{"formula": "intermetallic TiW6Cr", "sg": "P4/mmm", "xc": "r²SCAN", "bulk modulus B [GPa]": 283}
{"formula": "KGeO6I", "sg": "P312", "case": "uniaxial [1-100] strain of +2.4%, laterally clamped", "xc": "r²SCAN", "lowest zone-center optical phonon frequency (negative if imaginary) [1/cm]": 101.6, "average electronic part of the relative permittivity": 2.921, "directionally averaged long-wavelength refractive index": 1.709}
{"formula": "C40 tantalum disilicide", "xc": "rVV10", "V/N [A^3/atom]": 15, "observed": "volume = 14.47 Å³/atom (diffraction)"}
{"formula": "intermetallic ScTi2Fe3", "sg": "P4/mmm", "xc": "r²SCAN", "remark": "metallic, and in good metals electrons carry most of the heat", "ratio of bulk modulus to shear modulus": 2.51, "speed of sound (longitudinal) [km s⁻¹]": 4.86, "shear wave velocity [km s⁻¹]": 2.48, "mean acoustic wave velocity [km s⁻¹]": 2.78, "Debye temperature θD [K]": 338, "κL,min [W m⁻¹ K⁻¹]": 0.91}
{"formula": "intermetallic CrCu2Pd", "sg": "Fm-3m", "xc": "PET-OMat-S (machine-learned potential)", "remark": "not the ground state", "lowest zone-center optical phonon frequency (negative if imaginary) [1/cm]": 152.3}
{"formula": "manganese disulfide (MnS2)", "sg": "R-3m", "case": "nanosheet, 3-layer stack", "xc": "rev-vdW-DF2", "cleaving energy [J m⁻²]": 0.4}
{"formula": "antifluorite sodium selenide", "xc": "HSE06", "V/N [A^3/atom]": 26, "observed": "volume = 26.31 Å³/atom (diffraction)"}
{"formula": "intermetallic YRu4Sn6", "sg": "I-42m", "xc": "PBEsol + SOC", "r.m.s. band velocity at the Fermi level [×10⁶ m/s]": 0.17, "logarithmic moment ωln of the Eliashberg function [meV]": 13, "λ-weighted rms phonon frequency √⟨ω²⟩ [meV]": 16, "Eliashberg function moment 2∫ω α²F(ω) dω [meV²]": 100, "λ-weighted median phonon energy [meV]": 13, "ħω_max [meV]": 35}
{"formula": "copper iron zirconium sulfide Cu2FeZr3S8", "sg": "R-3m", "xc": "r²SCAN", "magnetization M [μB per atom]": 0.0}
{"formula": "potassium yttrium mercury selenide KYHgSe3", "sg": "Cmcm", "xc": "r2SCAN + SOC", "band gap Eg including spin-orbit coupling (r2SCAN) [eV]": 1.64}
{"formula": "thallium chromium oxide Tl2Cr3O12", "sg": "Pbcn", "xc": "r2SCAN + SOC", "valence-band spin splitting [meV]": 0.00, "valence-band spin-splitting coefficient α [eV Å]": 0.00, "conduction-band spin splitting [meV]": 0.00, "spin-splitting coefficient αCB [eV Å]": 0.00}
{"formula": "galena (PbS)", "sg": "Fm-3m", "case": "interstitial S, in the growth that favours it most", "xc": "r2SCAN+rVV10 with HSE06 band edges", "remark": "further charges may be stable", "ΔEf(q = 0) with the Fermi energy at the VBM [eV]": 1.68, "ΔEf(q = -2) with the Fermi energy at the VBM [eV]": 3.33}